Formula; Symmetry; measured; Theory; Bulk modulus [GPa]
Mg8InGa2; C2/m, No. 12; -; r2SCAN; 45
Rh; Fm-3m; bulk modulus = 282 GPa (298 K); PBEsol, Reuss's bound at 300 K, on the crystal relaxed again in that; 283
Nd2MnO4; I4/mmm, No. 139; -; SevenNet-0 (machine-learned potential); 122
La4Ni2Ru; I-42d, No. 122; -; r2SCAN; 51
RuPt4; I4/m, No. 87; -; PBEsol; 301
Ca2Zn3Al; P63/mmc, No. 194; -; r2SCAN; 56
NbPd2; I4/mmm, No. 139; -; r2SCAN; 209
CuNi(SO4)2; P21/c, No. 14; -; r²SCAN+U; 77
YRu2; P63/mmc; -; r2SCAN; 177
SrCa2Al4O9; R32; -; MACE-MPA-0+D3(BJ) (machine-learned potential); 162
L10 FePt; P4/mmm, No. 123; FePt (L1_0 tetragonal, P4/mmm): bulk modulus = 231 GPa (300 K, high-pressure synchrotron powder XRD); r2SCAN; 218
AgCuCdSiS4; I-4, No. 82; -; r2SCAN; 73
hexagonal MgB2; -; bulk modulus = 151 GPa; r²SCAN+rVV10; 154
BaPdP; P213; -; r2SCAN; 73
PdCu15; P-6m2; -; r2SCAN; 163
Nb2VSe4; C2/m, No. 12; -; r2SCAN; 86
Al7P5As2; R3m, No. 160; -; PBEsol; 82
Zn4GaAl5S12; P1, No. 1; -; r2SCAN; 41
Ti3Zn2Al; P4/mmm, No. 123; -; r2SCAN; 116
Sc16IrZnGa6Al8; Fm-3m; -; PBEsol; 85
YTaRu4Sn2; P4/mmm, No. 123; -; r2SCAN; 198
Cs4MgCdGe2; C2/m, No. 12; -; PET-MAD-S 1.6+D3(BJ) (machine-learned potential); 13
MnPtIrO6; P-31c; -; r²SCAN+U; 106
Sn2P2Se6; Pc, No. 7; -; r²SCAN+rVV10; 22